Simulation summary

Crystal, Symmetry, Theory, Result, lab value
Ti5In2Si2, Cmce, DFT (r2SCAN), ΔE_hull 96 meV per atom; cohesive energy 4.66 eV/atom; electronic DOS g(EF) 0.75 per eV per atom; bare electronic specific heat coefficient γ 15.93 mJ/(mol K²); calculated density 5.54 g/cm³, -
NdNi4Cd, "F-43m, no. 216", DFT (r2SCAN), ΔE_hull 0.0 meV per atom; electronic DOS g(EF) 0.46 per eV per atom; bare electronic specific heat coefficient γ 6.48 mJ/(mol K²); calculated density 9.26 g/cm³; M_tot (excl. 4f) 0.73 μB per formula unit, -
Ca2Rh2GaSn3, "Cm, no. 8", DFT (r2SCAN), ΔE_hull 23 meV per atom; cohesive energy 4.15 eV/atom; electronic DOS g(EF) 0.39 per eV per atom; bare electronic specific heat coefficient γ 7.44 mJ/(mol K²); calculated density 6.91 g/cm³; spin-orbit-corrected formation energy per atom -0.693 eV/atom, -
CoPtTe4, "P2/m, no. 10", r2SCAN+rVV10, ΔE_hull 7 meV per atom; cohesive energy 3.83 eV/atom; electronic DOS g(EF) 0.27 per eV per atom; bare electronic specific heat coefficient γ 3.90 mJ/(mol K²); calculated density 8.91 g/cm³; spin-orbit-corrected formation energy per atom -0.297 eV/atom, -
ScMg2In, "Amm2, no. 38", DFT (r2SCAN), ΔE_hull 55 meV per atom; cohesive energy 2.71 eV/atom; electronic DOS g(EF) 0.50 per eV per atom; bare electronic specific heat coefficient γ 4.72 mJ/(mol K²); calculated density 3.91 g/cm³, -
Mg3NbPd4, "P4/mmm, no. 123", DFT (r2SCAN), ΔE_hull 31 meV per atom; cohesive energy 4.09 eV/atom; electronic DOS g(EF) 0.40 per eV per atom; bare electronic specific heat coefficient γ 7.44 mJ/(mol K²); calculated density 7.81 g/cm³, -
3R-NbSe2, R3m, r2SCAN+rVV10, ΔE_hull 0.0 meV per atom; cohesive energy 5.07 eV/atom; electronic DOS g(EF) 0.36 per eV per atom; bare electronic specific heat coefficient γ 2.58 mJ/(mol K²); calculated density 6.17 g/cm³, "NbSe2 (2H, P63/mmc): density 6.3 g/cm³; NbSe2 (P63/mmc): Sommerfeld coefficient 19.08 mJ/(mol K²) (from 0.6 to 10 K, by relaxation calorimetry, on a single crystal)"
Pr5Sn3, I4/mcm, DFT (r2SCAN), ΔE_hull 0.0 meV per atom; electronic DOS g(EF) 0.78 per eV per atom; bare electronic specific heat coefficient γ 14.64 mJ/(mol K²); calculated density 6.90 g/cm³; M_tot (excl. 4f) 3.31 μB per formula unit; spin-orbit-corrected formation energy per atom -0.807 eV/atom, -
GaAlSbAs, R3m, r2SCAN+rVV10, ΔE_hull 104 meV per atom; cohesive energy 3.46 eV/atom; electronic DOS g(EF) 0.004 per eV per atom; bare electronic specific heat coefficient γ 0.04 mJ/(mol K²); calculated density 4.72 g/cm³; spin-orbit-corrected formation energy per atom -0.303 eV/atom, -
Rb2CeCrO4, "P-3m1, no. 164", r2SCAN+U, ΔE_hull 175 meV per atom; electronic DOS g(EF) 0.39 per eV per atom; bare electronic specific heat coefficient γ 7.28 mJ/(mol K²); calculated density 5.52 g/cm³, -
Ag8As, "I4/mmm, no. 139", DFT (r2SCAN), ΔE_hull 47 meV per atom; cohesive energy 2.82 eV/atom; electronic DOS g(EF) 0.28 per eV per atom; bare electronic specific heat coefficient γ 5.85 mJ/(mol K²); calculated density 9.91 g/cm³, -
CaCoRhP2, "I-4m2, no. 119", DFT (r2SCAN), ΔE_hull 42 meV per atom; cohesive energy 4.74 eV/atom; electronic DOS g(EF) 0.36 per eV per atom; bare electronic specific heat coefficient γ 4.25 mJ/(mol K²); calculated density 5.85 g/cm³, -